Co2GeAs in No. 14
functional: r2SCAN meta-GGA
interband imaginary permittivity ε″ at 3 eV: 14
interband imaginary permittivity ε″ at 5 eV: 17

Cd4S3Se in Pm
functional: DFT (PBEsol)
volume: 25.6 Å³ per atom

face-centered cubic Au (100) on a monoclinic Li3TaO4 (010) substrate
functional: r²SCAN+rVV10
smallest cross-interface atomic separation: 2.59 Å
potential step due to the interface dipole: 1.28 eV

Os6AlSi in P4/mmm, on the lattice of Ni6AlSi
functional: HSE06 hybrid DFT
lowest optical phonon frequency at Γ (imaginary shown as negative): -90.99 cm-1

PdAl2 in Fm-3m, (110) surface, 10.4 Å film
functional: rMGGAC
vacuum work function: 4.47 eV

BaHf(BO3)2 in No. 148
functional: r2SCAN meta-GGA
volume: 13.0 Å³ per atom
experiment: BaHf(BO3)2 (R3c): volume 13.00 Å³/atom (295 K, diffraction)

Bi (0001) on polar orthorhombic hafnia-type HfO2 (110)
functional: r²SCAN+rVV10 with HSE06 band edges
n-type barrier height: 3.04 eV

Sc6RuGe2 (scandium ruthenium germanide) in No. 189
functional: r2SCAN meta-GGA
NN Sc–Ru separation: 2.69 Å
NN Sc–Ge separation: 2.79 Å